Simulation summary

DFT-LDA predicts that rock-salt PbSe (space group Fm-3m) has an average linear thermal expansion coefficient at 300 K of 17.53 ×10⁻⁶ K⁻¹, a C$_p$ at 300 K of 50.70 J/(mol K) and an absolute entropy at 298.15 K of 99.56 J/(mol K). As measured, PbSe (Fm-3m) has a linear thermal expansion coefficient of 19.4 10⁻⁶/K (298 K), a heat capacity of 50.2 J/(mol K) (298.15 K, evaluated compilation) and a standard entropy of 24.48 cal/(mol K) (clausthalite, 298.15 K).